Compound  Space group  Theory  Result  measured
TiSb₃(PO₄)₆  No. 146  r2SCAN+U  electron density of states mass 2.8 m_e; effective density of conduction states at 300 K 1.2e+20 per cm³; distance to the next conduction band of its spin 0.15 eV; hole mass 7.0 m_e; hole density of states mass 5.6 m_e; effective density of valence states at 300 K 3.3e+20 per cm³  -
FrIBr6  C2/m  r2SCAN+rVV10  electron density of states mass 2.8 m_e; effective density of conduction states at 300 K 1.2e+20 per cm³; distance to the next conduction band 0.09 eV; hole mass 0.64 m_e; hole density of states mass 0.83 m_e; effective density of valence states at 300 K 1.9e+19 per cm³  -
BiVO₄ (bismuth vanadate)  No. 63  r²SCAN  electron density of states mass 1.3 m_e; effective density of conduction states at 300 K 3.8e+19 per cm³; distance to the next conduction band 0.29 eV; hole mass 1.9 m_e; hole density of states mass 2.4 m_e; effective density of valence states at 300 K 9.5e+19 per cm³  -
GeRuS  No. 31  r²SCAN  electron density of states mass 1.5 m_e; effective density of conduction states at 300 K 4.6e+19 per cm³; distance to the next conduction band 0.37 eV; hole mass 1.1 m_e; hole density of states mass 3.3 m_e; effective density of valence states at 300 K 1.5e+20 per cm³  -
C26H36Br2N4O6  P-1  r2SCAN+rVV10  electron density of states mass 3.3 m_e; effective density of conduction states at 300 K 1.5e+20 per cm³; distance to the next conduction band 0.28 eV; hole mass 26 m_e; hole density of states mass 13 m_e; effective density of valence states at 300 K 1.1e+21 per cm³  -
SrPr₂Sc₂O₇  No. 139  r²SCAN  electron density of states mass 0.64 m_e; effective density of conduction states at 300 K 1.3e+19 per cm³; distance to the next conduction band 0.22 eV; hole mass 1.9 m_e; hole density of states mass 3.6 m_e; effective density of valence states at 300 K 1.7e+20 per cm³  -
Er₂SiO₅ (erbium monosilicate)  No. 14  r²SCAN  electron density of states mass 0.57 m_e; effective density of conduction states at 300 K 1.1e+19 per cm³; distance to the next conduction band 0.37 eV  -
RbScCl₄  No. 60  r2SCAN+rVV10  electron density of states mass 17 m_e; effective density of conduction states at 300 K 1.8e+21 per cm³; distance to the next conduction band 0.00 eV; hole mass 6.1 m_e; hole density of states mass 7.4 m_e; effective density of valence states at 300 K 5e+20 per cm³  -
CdCr₂SeS₃  No. 44  r²SCAN  electron density of states mass 0.24 m_e; effective density of conduction states at 300 K 3e+18 per cm³; distance to the next conduction band of its spin 0.15 eV; distance to the conduction bottom of the other spin 0.06 eV; hole mass 3.3 m_e; hole density of states mass 4.5 m_e  -
K2Na2Eu4Nb2O13  C2/c  r²SCAN  electron density of states mass 14 m_e; effective density of conduction states at 300 K 1.4e+21 per cm³; distance to the next conduction band of its spin 0.00 eV; distance to the conduction bottom of the other spin 3.34 eV; hole mass 36 m_e; hole density of states mass 9.9 m_e  -
SrMgGe₂O₆  No. 15  r²SCAN  electron density of states mass 0.40 m_e; effective density of conduction states at 300 K 6.3e+18 per cm³; distance to the next conduction band 1.91 eV; hole mass 6.2 m_e; hole density of states mass 13 m_e; effective density of valence states at 300 K 1.2e+21 per cm³  -
NaLiBa₂H₆  No. 225  r²SCAN  electron density of states mass 0.90 m_e; effective density of conduction states at 300 K 2.1e+19 per cm³; distance to the next conduction band 0.34 eV; hole mass 0.57 m_e; hole density of states mass 1.2 m_e; effective density of valence states at 300 K 3.1e+19 per cm³  -
Cs₆H₂ClF₃  No. 12  r2SCAN+rVV10  electron density of states mass 1.3 m_e; effective density of conduction states at 300 K 3.9e+19 per cm³; distance to the next conduction band 0.04 eV; hole mass 19 m_e; hole density of states mass 16 m_e; effective density of valence states at 300 K 1.6e+21 per cm³  -
molybdenite (molybdenum disulfide)  No. 194  r2SCAN+rVV10  electron density of states mass 3.2 m_e; effective density of conduction states at 300 K 1.4e+20 per cm³; distance to the next conduction band 0.00 eV; hole mass 0.78 m_e; hole density of states mass 0.78 m_e; effective density of valence states at 300 K 1.7e+19 per cm³  hole mass = 0.8 m_e (2H, in the basal plane, 20 K, ARPES)
Rb2UPu2Se6  C2/m  r2SCAN+rVV10  electron density of states mass 9.9 m_e; effective density of conduction states at 300 K 7.8e+20 per cm³; distance to the next conduction band of its spin 0.00 eV; distance to the conduction bottom of the other spin 0.94 eV; hole mass 2.0 m_e; hole density of states mass 3.4 m_e  -
Sr₂NiIrO₆  No. 1  r2SCAN+U  electron density of states mass 6.2 m_e; effective density of conduction states at 300 K 3.9e+20 per cm³; distance to the next conduction band of its spin 0.21 eV; hole mass 3.9 m_e; hole density of states mass 9.0 m_e; effective density of valence states at 300 K 6.8e+20 per cm³  -
Fr₂AgCmBr₆  No. 225  r2SCAN+rVV10  electron density of states mass 21 m_e; effective density of conduction states at 300 K 2.4e+21 per cm³; distance to the next conduction band of its spin 0.11 eV; hole mass 0.65 m_e; hole density of states mass 2.0 m_e; effective density of valence states at 300 K 7.3e+19 per cm³  -
ordered HgI₀.₅Br₀.₅  No. 107  r2SCAN+rVV10  electron density of states mass 0.67 m_e; effective density of conduction states at 300 K 1.4e+19 per cm³; distance to the next conduction band 3.77 eV; hole mass 0.87 m_e; hole density of states mass 2.3 m_e; effective density of valence states at 300 K 8.6e+19 per cm³  -
Ba2(NO3)(OH)3  P-62m  r²SCAN  electron density of states mass 4.6 m_e; effective density of conduction states at 300 K 2.5e+20 per cm³; distance to the next conduction band 3.45 eV; hole mass 1.8 m_e; hole density of states mass 1.8 m_e; effective density of valence states at 300 K 6e+19 per cm³  -
Na₂USn₂S₆  No. 12  r2SCAN+rVV10  electron density of states mass 30 m_e; effective density of conduction states at 300 K 4.1e+21 per cm³; distance to the next conduction band 0.13 eV; hole mass 1.2 m_e; hole density of states mass 3.6 m_e; effective density of valence states at 300 K 1.7e+20 per cm³  -
ScFe₂Ge₂  No. 57  r²SCAN  electron density of states mass 3.8 m_e; effective density of conduction states at 300 K 1.9e+20 per cm³; distance to the next conduction band of its spin 0.02 eV; hole mass 0.82 m_e; hole density of states mass 1.6 m_e; effective density of valence states at 300 K 5.3e+19 per cm³  -
CsTl₂FeCl₅  No. 140  r2SCAN+U+rVV10  electron density of states mass 4.4 m_e; effective density of conduction states at 300 K 2.3e+20 per cm³; distance to the next conduction band of its spin 0.33 eV; hole density of states mass 20 m_e; effective density of valence states at 300 K 2.2e+21 per cm³; distance to the next valence band of its spin 0.20 eV  -
BaAl2O4  P6322  r²SCAN  electron density of states mass 0.46 m_e; effective density of conduction states at 300 K 7.9e+18 per cm³; distance to the next conduction band 1.37 eV; hole mass 4.1 m_e; hole density of states mass 12 m_e; effective density of valence states at 300 K 1.1e+21 per cm³  -
C₂₆H₂₆O₈  No. 2  r2SCAN+rVV10  electron density of states mass 6.0 m_e; effective density of conduction states at 300 K 3.7e+20 per cm³; distance to the next conduction band 0.44 eV; hole mass 26 m_e; hole density of states mass 11 m_e; effective density of valence states at 300 K 9.3e+20 per cm³  -
La₂Ti₃O₉  No. 12  r²SCAN  electron density of states mass 1.9 m_e; effective density of conduction states at 300 K 6.4e+19 per cm³; distance to the next conduction band 0.05 eV; hole mass 2.1 m_e; hole density of states mass 8.0 m_e; effective density of valence states at 300 K 5.7e+20 per cm³  -
hexagonal yttrium oxide  No. 164  r²SCAN  electron density of states mass 1.3 m_e; effective density of conduction states at 300 K 3.8e+19 per cm³; distance to the next conduction band 1.53 eV; hole mass 1.2 m_e; hole density of states mass 1.2 m_e; effective density of valence states at 300 K 3.3e+19 per cm³  -
La6PtO12  R-3  r²SCAN  electron density of states mass 3.2 m_e; effective density of conduction states at 300 K 1.4e+20 per cm³; distance to the next conduction band of its spin 0.02 eV; distance to the conduction bottom of the other spin 2.62 eV; hole mass 17 m_e; hole density of states mass 9.6 m_e  -
Rb₃La₃US₈  No. 166  r2SCAN+rVV10  electron density of states mass 2.7 m_e; effective density of conduction states at 300 K 1.1e+20 per cm³; distance to the next conduction band of its spin 0.21 eV; distance to the conduction bottom of the other spin 0.75 eV; hole mass 3.3 m_e; hole density of states mass 2.2 m_e  -
Rb4Fe3F12  C2/m  r2SCAN+U  electron density of states mass 26 m_e; effective density of conduction states at 300 K 3.3e+21 per cm³; distance to the next conduction band of its spin 0.00 eV; distance to the conduction bottom of the other spin 1.79 eV; hole density of states mass 18 m_e; effective density of valence states at 300 K 1.8e+21 per cm³  -
TbYSi₂O₇  No. 5  r²SCAN  electron density of states mass 0.54 m_e; effective density of conduction states at 300 K 1e+19 per cm³; distance to the next conduction band 0.90 eV; hole mass 3.2 m_e; hole density of states mass 4.1 m_e; effective density of valence states at 300 K 2.1e+20 per cm³  -
Ba₂Cu(OH)₆ (barium hexahydroxocuprate(II))  No. 14  r²SCAN  electron density of states mass 15 m_e; effective density of conduction states at 300 K 1.5e+21 per cm³; distance to the next conduction band of its spin 1.93 eV; hole mass 27 m_e; hole density of states mass 16 m_e; effective density of valence states at 300 K 1.6e+21 per cm³  -
cubic Ba₂BiTaO₆  -  r²SCAN  electron density of states mass 2.7 m_e; effective density of conduction states at 300 K 1.1e+20 per cm³; distance to the next conduction band 0.16 eV; hole mass 0.39 m_e; hole density of states mass 0.95 m_e; effective density of valence states at 300 K 2.3e+19 per cm³  -